Li2GeSiSe4 (space group Pmn2_1)
functional: HSE
theoretical band gap: 1.98 eV

Ir3Sc12Br16 (space group P-1)
functional: HSE
theoretical band gap: 0.21 eV

SrSi6N8 (space group Imm2)
functional: DD-r2SCANH with spin-orbit coupling
theoretical band gap: 5.38 eV
experiment: band gap = 3.6 eV (powder, diffuse reflectance edge)

ordered Ta0.1Nb0.9(110) surface (space group P4/mmm), slab thickness = 6.9 Å
functional: HSE12s
theoretical band gap: 0.00 eV